Measurements on ZrC (Fm-3m) find a bulk modulus of 223 GPa (cubic, polycrystal, 293 K). When rock-salt zirconium carbide (Fm-3m) is calculated with PBE+D3, the bulk modulus is 233 GPa.
When tetragonal Fe4S5 (iron sulfide) (P4/n) is calculated with r2SCAN+rVV10, the bulk modulus is 25 GPa.
We ran r2SCAN meta-GGA on Hf3ZrO (P-1) and found that its bulk modulus is 140 GPa.
We ran r2SCAN meta-GGA on hexagonal intermetallic Sc2Tc3Ni (P63/mmc) and found that its bulk modulus is 184 GPa.
We ran DFT (PBEsol) on rhombohedral LaHf2NbN4 (lanthanum hafnium niobium nitride) (R-3m) and found that its bulk modulus is 240 GPa.
We ran optB88-vdW on LiInGe (F-43m) (on the lattice of LiInSn) and found that its bulk modulus is 14 GPa.
We ran r2SCAN+rVV10 on LaPd2Te2 (Pnma) and found that its bulk modulus is 85 GPa.
As measured, DyVO4 (I41/a) has a bulk modulus of 153 GPa (powder, high-pressure XRD in boron nitride). When tetragonal dysprosium vanadate (DyVO4) (I41/a) is calculated with r2SCAN meta-GGA, the bulk modulus is 162 GPa.
We ran r2SCAN+U+rVV10 on monoclinic InCrCl6 (indium chromium chloride) (C2) and found that its bulk modulus is 20 GPa.
We ran r2SCAN meta-GGA on monoclinic Pd8Ge2Bi (C2/m) and found that its bulk modulus is 136 GPa.
When trigonal RbFeS2O8 (P-3) is calculated with r2SCAN+U, the bulk modulus is 28 GPa.
We ran r2SCAN meta-GGA on monoclinic neodymium carbodiimide (Nd2(CN2)3) (C2/m) and found that its bulk modulus is 99 GPa.
When orthorhombic intermetallic ScCu5Al7 (Imm2) is calculated with r2SCAN meta-GGA, the bulk modulus is 123 GPa.
We ran r2SCAN+rVV10 on tetragonal La2Ba2Sb2O (I4/mmm) and found that its bulk modulus is 50 GPa.
When TaMoB (Cmcm) is calculated with PET-OMat-S (machine-learned potential), the bulk modulus is 264 GPa.
When orthorhombic CeRhSb (cerium rhodium antimonide) (Pnma) is calculated with r2SCAN meta-GGA, the bulk modulus is 99 GPa.
We ran r2SCAN meta-GGA on tetragonal TlCu2Te2 (thallium copper telluride) (I4/mmm) and found that its bulk modulus is 36 GPa.
When rhombohedral Na3Au3Sb2 (sodium gold antimonide) (R-3m) is calculated with r2SCAN+rVV10, the bulk modulus is 36 GPa.
When monoclinic AgSnO5As (C2/c) is calculated with r2SCAN meta-GGA, the bulk modulus is 101 GPa.
We ran SevenNet-l3i5 (machine-learned potential) on InGaSb2 (R-3m) and found that its bulk modulus is 49 GPa.
When MoN (P63mc) is measured, the bulk modulus is 335 GPa (hexagonal delta, powder, synchrotron XRD in diamond-anvil cell). When δ3-molybdenum mononitride is calculated with revPBE, the bulk modulus is 320 GPa.
We ran r2SCAN meta-GGA on tetragonal intermetallic TaNi8 (I4/mmm) and found that its bulk modulus is 228 GPa.
We ran DFT (PBEsol) on trigonal RbLiZnO2 (rubidium lithium zinc oxide) (P3m1) and found that its bulk modulus is 73 GPa.
We ran r2SCAN meta-GGA on orthorhombic VMn2NiP2 (vanadium manganese nickel phosphide) (Pmc21) and found that its bulk modulus is 118 GPa.